First-principles data

## ErPt2Zn3 (space group P6/mmm)
PBEsol results
largest spin moment on one atom: 2.461 μB

## Al3GaMn3O12Y (space group R-3), spin-parallel state
HISS results
largest spin moment on one atom: 3.346 μB

## Ta2VO6 (space group P42/mnm)
LDA results
remark: not the ground state
largest spin moment on one atom: 2.183 μB

## SnGe2C (space group P-6m2), neutral C interstitial, 32-atom cell
PBEsol results
remark: doubtful
largest spin moment on one atom: 0.072 μB

## AlCl6Os (space group R-3m)
HSE12 results
remark: not the ground state
largest spin moment on one atom: 0.871 μB

## Fe5Ir (space group Amm2)
r²SCAN results
remark: doubtful
largest spin moment on one atom: 2.797 μB

## La6IrO12 (space group R-3), +2.4% uniaxial strain along [0001]
r²SCAN+D3(BJ)-ATM results
largest spin moment on one atom: 1.399 μB
energy relative to the unstrained cell: 4.266 meV/atom
uniaxial stress, positive in tension: 3.477 GPa

## CeSeH (space group P63/mmc)
r²SCAN results
largest spin moment on one atom: 0.915 μB

## Bi5O12V2 (space group C2/m), moments aligned ferromagnetically
HLE17 results
largest spin moment on one atom: 0.676 μB

## Ba2MnO6Te (space group Fm-3m), +1.5% (001) biaxial strain, out-of-plane dimension fixed
r²SCAN+rVV10 results
remark: not the ground state
largest spin moment on one atom: 4.385 μB
experimental value: unstrained Ba2MnO6Te (Fm-3m): ordered moment = 4.34 μB (for Mn, 2.1 K, neutron powder diffraction)

## ordered Mg2Hf0.5Zr0.5FeRh4 (space group I4/mmm)
LDA results
largest spin moment on one atom: 3.099 μB

## NiWO4 (space group P2/c), spins parallel
LDA results
largest spin moment on one atom: 1.498 μB
experimental value: NiWO4 (P2/c): ordered moment = 2.25 μB (for Ni, by neutron diffraction, on a single crystal)

## FeInLa2O6 (space group R-3)
r²SCAN+rVV10 results
remark: not the ground state
largest spin moment on one atom: 4.047 μB

## iron oxychloride (space group P2/c), using the FeOBr cell parameters
r²SCAN+rVV10 results
largest spin moment on one atom: 3.880 μB

## CsSe2Ti (space group C2/c)
MGGAC results
largest spin moment on one atom: 0.908 μB

## Cr2FeMnO6 (space group C2/c)
PBE+U results
largest spin moment on one atom: 4.250 μB

## EuFeO3 (space group Pnma), (100) surface, 8.0 Å film
HISS results
remark: not the ground state
largest spin moment on one atom: 5.989 μB

## iron dioxide (space group P4_2nm)
WC results
largest spin moment on one atom: 1.413 μB

## copper(II) hexafluorozirconate (space group I4/m)
HSE06 results
largest spin moment on one atom: 0.891 μB

## neptunium trichloride (space group P6_3/m)
r²SCAN results
largest spin moment on one atom: 3.952 μB

## H4Pb2CuO4Cl2 (space group P4mm)
SCAN results
largest spin moment on one atom: 0.697 μB

## lithium oxide (space group Fm-3m), ruthenium at the lithium position, 1/32 substitution
r²SCAN results
remark: doubtful: two programs disagree under PBEsol
largest spin moment on one atom: 2.163 μB

## LaCmCl6 (space group P-6)
LDA (VWN) results
largest spin moment on one atom: 6.770 μB

## K3ReH6 (space group Fm-3m), (110) surface, 9.0 Å film
HSE06 results
largest spin moment on one atom: 0.590 μB